Calculated properties

La4Ga4O4Se3S5 (Pm); r²SCAN; mean electronic relative permittivity 6.595; long-wavelength refractive index (mean over directions) 2.568
RhPd4Pt15 (P4/mmm); r²SCAN; sizes of spin moments (with spin-orbit coupling, Rh) 0.75 μB; sizes of spin moments (with spin-orbit coupling, Pd) 0.10 μB; net spin moment (with spin-orbit coupling) 3.09 μB per formula unit
La4PdO7 (C2/m); r²SCAN; volume 15.4 Å³/atom; vs measured: volume = 15.51 Å³/atom (diffraction)
BaRhAgSn2 (I-4m2); r²SCAN; electrons per atom (filled shells, Sn 5s) 1.6; band centre from the Fermi level (filled shells, Sn 5s) -7.53 eV; electrons per atom (filled shells, Sn 5p) 3.1; band centre from the Fermi level (filled shells, Sn 5p) -2.55 eV
Y4Mo4O11 (Pbam); r2SCAN+U; energy above hull 107 meV/atom; density 6.08 g/cm³
SrLaMnSbO6 (Pc); HSE06 (remark: with a line 99% as strong at 342 cm⁻¹); frequency of the strongest infrared line in HSE06 367 cm⁻¹
Li3BO (R-3m); PBEsol with the coupling to phonons; Sommerfeld coefficient γ 1.05 mJ/(mol K²)
YbCuGe (P63/mmc); r²SCAN; reflectance (450 nm) 55 %; reflectance (550 nm) 62 %; reflectance (633 nm) 66 %; reflectance (650 nm) 66 %
HfSBr (Pmmn); r2SCAN+rVV10; width of the clear window above the lowest plasmon 0.38 eV; width of the hyperbolic range of photon energy 2.10 eV; chroma C* 25; lightness L* 65; redness a* 1; yellowness b* 25
Ba2CaAg3Bi4 (P-4m2); r2SCAN+rVV10; mean Bader basin volume (Ba) 30.1 Å³; mean Bader basin volume (Ca) 15.5 Å³; mean Bader basin volume (Ag) 25.8 Å³; mean Bader basin volume (Bi) 38.3 Å³
CrVO4-type AlPO4; HSE06; calculated band gap 7.26 eV; vs measured: AlPO4 (phase not stated): optical gap = 8.1 eV
TcFe5 (P4/mmm); phonons alone in PBEsol, with the spins held in order, at 300 K; phonon-limited mean free path of electrons at 300 K 6.6 nm; phonon-limited resistivity at 300 K 14.96 μΩ cm
TiPt7 (I4/mmm), +1% biaxial strain in the (001) plane, other dimensions held; vdW-DF2; density of states within about 0.2 eV of the Fermi level 0.950 states/eV per atom
CsPbF5 (Imma); r²SCAN; energy of formation -2.44 eV/atom
LaFe2GeSi (I4mm); r²SCAN; shear modulus 58.5 GPa; Young's modulus 148 GPa; Poisson ratio 0.27; density 6.58 g/cm³; hydrostatic bulk modulus 105 GPa; universal anisotropy index 0.16
Ac3SbAsN (P21/c); r2SCAN+rVV10; net moment 0.00 μB/atom